1. monoclinic Ga7Al5 (C2/m, #12): r2SCAN elastic modulus c11 91.5 GPa, elastic modulus c12 64.9 GPa, elastic modulus c13 59.4 GPa, elastic modulus c22 86.2 GPa, elastic modulus c23 55.3 GPa, elastic modulus c33 92.0 GPa
2. Y2Pd2In (P4/mbm): r2SCAN root-mean-square displacement of Y along one axis at 298 K 0.094 Å, root-mean-square displacement of Pd along one axis at 298 K 0.103 Å, root-mean-square displacement of In along one axis at 298 K 0.109 Å
3. orthorhombic SrSnO3 (Cmcm, #63), interstitial H atom (H_i): DD-RSH-CAM (0/+) charge transition level above the VBM 5.43 eV, (0/+) charge transition level below the CBM 0.03 eV
4. orthorhombic V12GaSi3 (Pmmm, #47): r2SCAN Vzz(Ga) -0.85 ×10²¹ V/m², η of the EFG at Ga 0.99, magnitude of the Ga quadrupole coupling constant 3.52 MHz, position of the highest-frequency peak in the gallium NQR spectrum 2.03 MHz
5. monoclinic C3H3NOS2 (P2_1/c, #14): r²SCAN+rVV10 rigidity modulus 6.8 GPa, tensile modulus 17.5 GPa, Poisson's ratio 0.28, D_calc 1.73 g cm⁻³, bulk modulus 12.9 GPa, universal anisotropy 2.8
6. tetragonal RuRh8 (I4/mmm, #139): HSE06 DOS within ~0.2 eV of EF 0.772 states/eV per atom
7. monolayer HfSe2 on Ti3C2Cl2: r²SCAN+rVV10 Wad (unrelaxed) 0.243 J/m², interlayer spacing at the contact 3.39 Å, WF of the contact 4.53 eV, change in vacuum level upon adsorption of the 2D material 0.475 eV
8. tetragonal Mn3Ni12Cu (P4/mmm, #123): r2SCAN Vzz(Cu) -0.31 ×10²¹ V/m², η of the EFG at Cu 0.00, magnitude of the Cu quadrupole coupling constant 1.67 MHz, position of the highest-frequency peak in the copper NQR spectrum 0.833 MHz
9. orthorhombic Cs2Mg3GeAs4 (C222, #21): r²SCAN+rVV10 Vzz(Cs) -4.47 ×10²¹ V/m², η of the EFG at Cs 0.57, magnitude of the Cs quadrupole coupling constant 0.371 MHz, position of the highest-frequency peak in the cesium NQR spectrum 0.077 MHz, Vzz(Ge) 0.61 ×10²¹ V/m², η of the EFG at Ge 0.03
10. Ti2Pd3Cu (P4mm): r2SCAN free-carrier plasma frequency 3.83 eV, Fermi velocity vF (rms) 4.89 ×10⁵ m/s, product of resistivity and mean free path 17.4 ×10⁻¹⁶ Ω m², min. plasma freq. 2.65 eV, largest principal plasma frequency 4.30 eV, product of bulk resistivity and mean free path (ρ0λ) along the optimal axis 13.7 ×10⁻¹⁶ Ω m²
11. monoclinic Nd2Ni5B4 (C2/m, #12): r2SCAN N_5d(EF) of Nd in states/(eV·Nd atom) 0.48, N_3d(EF) of Ni in states/(eV·Ni atom) 0.52, N_2p(EF) of B in states/(eV·B atom) 0.25
12. tetragonal Ti2CrPt (P4/mmm, #123), (001)-oriented surface, top layer a half-occupied layer of Pt, then Ti: r2SCAN μ_loc (topmost Ti atoms) 0.44 μB, μ_loc (topmost Cr atoms) 1.33 μB
13. trirutile CoTa2O6: r²SCAN+U rigidity modulus 90.9 GPa, tensile modulus 238 GPa, Poisson's ratio 0.31, D_calc 8.31 g cm⁻³, bulk modulus 205 GPa, universal anisotropy 1.3
14. Bi2MnGeS6 (R3): r2SCAN average Bader volume per Bi atom 23.1 Å^3, average Bader volume per Mn atom 11.4 Å^3, average Bader volume per Ge atom 11.8 Å^3, average Bader volume per S atom 25.9 Å^3
15. rhombohedral RbSnSb (R3m, #160), with the lattice vectors of RbSnAs: HSE06 theoretical bandgap energy 1.0 eV
16. MgCd7O8 (P3m1): r2SCAN average Bader volume per Mg atom 5.3 Å^3, average Bader volume per Cd atom 17.4 Å^3, average Bader volume per O atom 15.4 Å^3
17. tetragonal CaNiRh2C (P4/mmm, #123): r2SCAN interband ε2 at 3 eV 11, interband ε2 at 5 eV 4.0
18. CaAg4P2 (Cmmm), +0.8% biaxial strain in the (001) plane: LDA DOS within ~0.2 eV of EF 0.269 states/eV per atom
19. cubic HgTl (Pm-3m, #221), (110)-oriented surface, 10.6-Å-thick slab: PBEsol (remark: doubtful) DOS within ~0.2 eV of EF 0.470 states/eV per atom
20. monoclinic Sn4SeS5 (C2/m, #12): r²SCAN+rVV10 volume 26 Å³ per atom
21. Nb2CAs MAX phase: r²SCAN+D3 unit cell dimension a 3.326 Å, unit-cell edge length c 11.841 Å; vs observed: a = 3.31, c = 11.9 Å (MAX phase)
22. Mg3Ag7Hg2 (P4/mmm): the RPA on the volume (on r²SCAN's orbitals) RPA equilibrium volume 18.15 Å³ per atom
23. orthorhombic LaOS (Cmce, #64): GW (G0W0 from r²SCAN) theoretical bandgap energy 3.1 eV; vs observed: optical gap 2.56 eV (the onset of absorption within the sulphur pairs, at an unstated temperature, by diffuse reflectance, on a powder)
24. tetragonal MnRu2As (P4/mmm, #123), neutral Mn antisite on the Ru site (Mn_Ru), supercell of 32 atoms: r2SCAN (remark: doubtful) DOS within ~0.4 eV of EF 0.535 states/eV per atom, electron spin polarization in an energy window around EF 53.80 %, net magnetic moment of the simulation cell (spin only) 28.38 μB, largest local magnetic moment (spin contribution) 3.679 μB
25. Mg2GeTe4 (Pnma): HSE06 theoretical bandgap energy 1.1 eV
26. orthorhombic Cs2MgSi (Cmcm, #63): LDA formation energy per atom -0.1 eV/atom
27. rhombohedral Tm3CrO6 (R-3, #148): r2SCAN incompressibility 176 GPa
28. rhombohedral Cs6CaCl8 (R-3, #148): r²SCAN+rVV10 theoretical bandgap energy 5.3 eV
29. rhombohedral ZrTi2VN4 (R3m, #160): rSCAN (remark: doubtful: it includes the strain energy of another functional's geometry) formation energy per atom -1.7 eV/atom
30. BaAcMnS4 (Cmcm): r2SCAN Vzz(Ba) -1.79 ×10²¹ V/m², η of the EFG at Ba 0.04, magnitude of the Ba quadrupole coupling constant 10.2 MHz, position of the highest-frequency peak in the barium NQR spectrum 5.10 MHz, Vzz(Mn) 1.95 ×10²¹ V/m², η of the EFG at Mn 0.04
31. Tl2MgNpS4 (P2/m): r²SCAN+rVV10 electron effective mass 4.50 m₀
32. rhombohedral SrCaTe2 (R-3m, #166): r²SCAN+rVV10 shifted to the HSE06 gap theoretical absorption onset relative to the band gap 1.01 eV, absorption threshold for vertical transitions at α = 10 μm⁻¹ 3.44 eV, optical absorption coefficient for vertical transitions at a wavelength of 589 nm 0.00 per μm, ideal solar conversion efficiency of a 0.5 micron thick PV cell without phonon-assisted absorption 1.3 %